Calculations on a (10-1) slab of monoclinic Nb3V7O20 (Cm) with DFT (r2SCAN) yield a surface energy of 1.10 J/m². With r2SCAN+D3, we obtain for Mg3Sb2 (P-3m1) a volume of 25.6 Å³ per atom. Measurements on it find a volume of 26.18 Å³/atom (diffraction). With hybrid DFT (HSE06), we obtain for the (101) surface of ZrTaC2 (P4/nmm) (9.1 Å film) (remark: doubtful) a work function of 3.94 eV. Calculations on triclinic SrAg2SiSe3S (P1) with r2SCAN and r2SCAN+rVV10 (remark: signs depend on the cell's orientation) yield a Pockels coefficient (r31) of 0.93 pm/V, a Pockels coefficient (r62) of 0.86 pm/V, a Pockels coefficient (r13) of -0.80 pm/V, a Pockels coefficient (r41) of 0.49 pm/V, a Pockels coefficient (r42) of -0.43 pm/V and a Pockels coefficient (r12) of -0.35 pm/V.